DFT results

Ca3SeO6 (R-3) / TM / computed minimum direct band gap 3.452 eV
monoclinic C26H16Se2 (P2/c) / HSE06+D3(BJ) / computed minimum direct band gap 3.144 eV
CsYHgSe3 (Cmcm), (110) surface, 12.2 Å film / MS0 / computed minimum direct band gap 2.361 eV [experiment: bulk CsYHgSe3 (orthorhombic, Cmcm): band gap = 2.54 eV (single crystal, (001) face, measured on (001) crystal face)]
monoclinic As2GaIn2P (Pm) / HSE / computed minimum direct band gap 0.633 eV / median of the energy distribution of optical transitions 4.488 eV
orthorhombic Se3SrZr (Pnma), (010)-oriented surface, film 7.9 angstroms in thickness / N12 / computed minimum direct band gap 1.396 eV
Pb3SSeTe (C2/m), (110) surface, 12.4 Å film / HISS / computed minimum direct band gap 1.604 eV
tetragonal Ba3GeHfO7 (I4mm) / HSE / computed minimum direct band gap 4.325 eV
trigonal BeHg3Mg2Te6 (P3m1), lattice parameters set to Mg2BeCd3Te6 values / HSE / computed minimum direct band gap 0.750 eV
SnZn4Se5 (I-4) / B3LYP / computed minimum direct band gap 2.643 eV
chalcopyrite CuGaTe2, uniaxial strain ε = -1.5% along [110] / HSE / computed minimum direct band gap 1.322 eV / strain energy 1.436 meV/atom / uniaxial tensile stress (negative in compression) -1.115 GPa [experiment: unstrained CuGaTe2 (I-42d): band gap = 1.2 eV]
rhombohedral CdGeIn2O6 (R-3) / GGA-PBEsol / computed minimum direct band gap 0.999 eV
orthorhombic BaO5Ti2 (Pmmn) / evGW@r2SCAN / computed minimum direct band gap 6.565 eV